Computed values

formula, space group, case, method, remark, cell volume per atom [Å^3/atom], experimental value
Ca₂PdAu, No. 225, -, r2SCAN, -, 22.6, -
Bi₂Ge₃O₉, No. 176, -, LDA, -, 14.2, volume = 14.86 Å³/atom (diffraction)
aluminium monosulfide, No. 12, -, r2SCAN+rVV10, -, 22.0, -
K₂TaBr₆, No. 225, +1.2% uniaxial deformation along [110], HSE06, doubtful: the cell isn't fully relaxed, 33.5, -
Sc3AlSi2, Cmcm, -, r2SCAN+rVV10, -, 18.9, -
Fe₇Ti₅O₁₈, No. 1, -, r2SCAN+U, -, 10.5, -
Mg4CoIn, Immm, -, r2SCAN, -, 20.3, -
PtCoO₂ delafossite, -, ε_biax = +1.2% in the (0001) plane, HSE06, -, 10.3, -
ordered CsMg₀.₅Cd₀.₅Sb, No. 115, -, r2SCAN, -, 36.8, -
In₂(CN₂)₃, No. 149, -, r2SCAN, -, 14.1, -
Rb₂Ag₂ZrSe₄, No. 21, under 1 GPa, r2SCAN, -, 29.3, -
cubic perovskite BaRuO3, Pm-3m, -, HSE06, doubtful, 12.7, BaRuO3 (R-3m): volume = 13.78 Å³/atom (diffraction)